DFT results

akimotoite (magnesium metasilicate) in R-3, #148 by revPBE+D3 => isotropic shear modulus 127 GPa, isotropic Young's modulus 315 GPa, isotropic Poisson's ratio 0.237, elastic constant C11 435 GPa, elastic constant C12 142 GPa, elastic constant C13 78.2 GPa; vs experiment: shear modulus 132 GPa (single crystal, Brillouin spectroscopy at room conditions), Poisson's ratio 0.24 (akimotoite), C11 472 GPa (ilmenite structure, 298 K), C12 168 GPa (ilmenite structure, 298 K), C13 70 GPa (ilmenite structure, 298 K); MgSiO3 (phase not stated): Young's modulus 90 GPa (ceramic)